DFT results

Y2AgAu in P4/mmm by r2SCAN meta-GGA => g(E_F) 0.56 per eV per atom
Cs2KLa3Te6 in C2/m, in the Cs2KAc3Te6 lattice by r2SCAN meta-GGA => low-frequency dielectric constant 13.8
ScRhGa5 in P4/mmm by r2SCAN meta-GGA => CIE L* 81, CIELAB a* (+ red, − green) -2, colour coordinate b* 4, chroma (C*_ab) 5
Ag2SbTeSe2 in Cmc21 by HSE06 hybrid DFT => theoretical fundamental gap including spin–orbit effects 0.00 eV
V2Mo13 in P-1 by r2SCAN meta-GGA => intraband plasma frequency 6.66 eV, rms electron group velocity at E_F 7.24 ×10⁵ m/s, product of resistivity and mean free path 8.55 ×10⁻¹⁶ Ω m², minimum plasma frequency 6.30 eV, highest plasma frequency ω_p in any direction 6.90 eV, ρ × λ (best axis) 8.15 ×10⁻¹⁶ Ω m²
RhPTe in P213 by r2SCAN meta-GGA => first moment of the normalized rhodium partial phonon density of states 190 cm^-1, first moment of the normalized phosphorus partial phonon density of states 319 cm^-1, first moment of the normalized tellurium partial phonon density of states 159 cm^-1
MgLaAl2 in P4/mmm by DFT (PBEsol) => elastic stiffness c33 112.9 GPa, elastic stiffness c44 51.06 GPa, Poisson's ratio (Hill) 0.201, longitudinal sound velocity v_l (polycrystalline) 5.380 km/s, aggregate shear-wave velocity V_S 3.290 km/s, elastic Debye temperature θ_D 380.1 K
In2AsSe in R-3m, neutral In vacancy, In-rich limit by r2SCAN meta-GGA => energy of formation 0.89 eV
Mg2CoGe2 in C2/m by r2SCAN meta-GGA (remark: metallic, and in good metals electrons carry most of the heat) => Pugh ratio (K/G) 1.90, speed of longitudinal sound waves 5.20 km/s, transverse sound velocity 2.89 km/s, average sound speed v_avg 3.22 km/s, Debye temperature θ_D 375 K, κ_min 0.93 W/(m K)
UBi in Pm-3m by r2SCAN+rVV10 => 6d orbital population per U atom (occupied states) 2.6, 5f orbital population per U atom (occupied states) 3.0, centroid of the occupied U 5f PDOS (E_F = 0) -0.61 eV, 6s orbital population per Bi atom (occupied states) 1.5, centroid of the occupied Bi 6s PDOS (E_F = 0) -10.84 eV, 6p orbital population per Bi atom (occupied states) 3.2
MgZnS2 in Pmc21 by r2SCAN meta-GGA => largest ω_LO among the polar modes 413 cm^-1
CaPdRuGe2 in I-4m2 by OFR2 => theoretical energy band gap 0.00 eV
Ag4AuTe5 in I4/m by r2SCAN+rVV10 => 4d orbital population per Ag atom (occupied states) 9.8, centroid of the occupied Ag 4d PDOS (E_F = 0) -4.55 eV, 5d orbital population per Au atom (occupied states) 9.6, centroid of the occupied Au 5d PDOS (E_F = 0) -4.86 eV, 5s orbital population per Te atom (occupied states) 1.9, centroid of the occupied Te 5s PDOS (E_F = 0) -11.48 eV
Bi2In4S9 in P-3c1, S on Bi's site by r2SCAN with HSE06 band edges => transition level ε(+/0) measured from the VBM 0.66 eV, transition level ε(+/0) measured down from the CBM 1.29 eV, transition level ε(0/-) measured from the VBM 0.72 eV, transition level ε(0/-) measured down from the CBM 1.23 eV, transition level ε(-/3-) measured from the VBM 1.35 eV, transition level ε(-/3-) measured down from the CBM 0.60 eV
CuPS3 in P42/mnm by HSE06 hybrid DFT => theoretical minimum direct band gap 2.35 eV; vs experiment: band gap = 2.2 eV (298 K, UV-vis diffuse reflectance)
ZnO in P63mc by r2SCAN meta-GGA => G-modulus 41.6 GPa, Young's modulus E 114 GPa, Poisson's ratio (μ) 0.37, density 5.73 g/cm3, incompressibility K 150 GPa, A^U 0.20; vs experiment: ZnO (phase not stated): density = 5606 kg/m³, or 5.606 g/cm³ (hexagonal); ZnO (wurtzite, P63mc): shear modulus = 43 GPa (Voigt average from measured single-crystal stiffnesses), Young's modulus = 124 GPa (Voigt average from measured single-crystal stiffnesses), Poisson's ratio = 0.35 (Voigt average from measured single-crystal stiffnesses), bulk modulus = 142.56 GPa (single crystal, 298 K, adiabatic, Hill average, ultrasonic pulse)